Calculated properties

Calculations on trigonal TiNpMgO$_{6}$ (space group P$\bar{3}$1c) with r²SCAN yield a magnetic moment of 0.00 μB per atom.

Calculations on monoclinic AuAgCa$_{4}$O$_{6}$ (space group C2/m) (1 + 1 superlattice) with GGA-PBEsol yield a volume of 13.5 Å3/atom.

Calculations on trigonal ZrSn$_{4}$S$_{10}$ (space group P$\bar{3}$m1) with HSE (remark: doubtful: it includes the strain energy of another functional's geometry) yield a heat of formation of -0.66 eV/atom.

Calculations on triclinic Ag$_{2}$BaSiS$_{3}$Se (space group P1) with HSE (remark: doubtful) yield a calculated direct gap E$_{g}$,dir of 2.481 eV.

Calculations on CoMn (space group P3m1) (+2.4% biaxial strain in the (10-10) plane) with MEAM (force field) yield a volume of 11.9 Å3/atom.

Measurements on unstrained Cu2GeSe3 (Cc) find a volume of 21.48 Å³/atom (293 K, diffraction). Calculations on monoclinic Cu$_{2}$GeSe$_{3}$ (copper germanium selenide) (space group Cc) (-0.5% uniaxial strain along [100]) with GGA-PBEsol yield a volume of 21.2 Å3/atom.

With HSE, we obtain for trigonal ordered K$_{1.5}$Na$_{0.5}$CoCl$_{4}$ (space group P$\bar{3}$m1) a highest Co on-site moment magnitude within atom-centered spheres of 2.57 μB.

With r2SCAN+U, we obtain for trigonal UCaLiBr$_{6}$ (space group P$\bar{3}$1c) an electron effective mass m* of 5.70 mₑ.

Calculations on Zn₆SSeTe₄ (space group Cm) with GW (G0W0 from r2SCAN) yield a calculated direct gap E$_{g}$,dir of 2.314 eV.

Calculations on monoclinic MoCrYN$_{4}$ (space group P2$_{1}$/m) with r²SCAN yield a volume of 13.5 Å3/atom.

With r2SCAN+DMFT at 600 K with J = 0.91 eV and a fixed double counting, we obtain for ZrMn6Ge6 (space group P6/mmm) (j: 0.91, double counting: fixed, bands: r2scan, kelvin: 600) a magnetic-ion contribution to the states at the poorer edge of the DMFT gap (0 if there is no gap or a wide band sets it) of 0.00 %.

Calculations on LaCoRuSi2 (space group I-4m2) with r²SCAN yield a σ$_{abs}$/V for a small spherical nanoparticle in water at λ = 400–700 nm of 16 μm²/μm³ and a σ$_{abs}$/V for a small spherical nanoparticle in water at λ = 700–1350 nm of 7.4 μm²/μm³.

Calculations on orthorhombic NaSb$_{3}$O$_{4}$Br$_{2}$ (space group Amm2) with HSE yield a calculated band gap of 2.44 eV.

With r²SCAN, we obtain for CaFeOSe (space group Pnma) (at 300 K) an a-axis lattice thermal conductivity of 5.1 W m-1 K-1, a lattice contribution to the b-axis thermal conductivity of 5.7 W m-1 K-1 and a lattice thermal conductivity along the c axis of 4.0 W m-1 K-1.

Calculations on orthorhombic Bi$_{2}$Sc$_{3}$S (space group Immm) with GGA-PBEsol yield a compression modulus of 74 GPa.

Calculations on monoclinic CoBa$_{2}$Si$_{2}$O$_{7}$ (space group C2/c) with r2SCAN+U yield a ratio of bulk to shear moduli (K/G) of 2.48, a P-wave velocity V$_{P}$ of 5.24 km/s, a shear wave velocity of 2.69 km/s, a mean sound speed of 3.01 km/s, a Debye characteristic temperature of 363 K and a minimum lattice thermal conductivity κ$_{min}$ of 0.97 W m-1 K-1.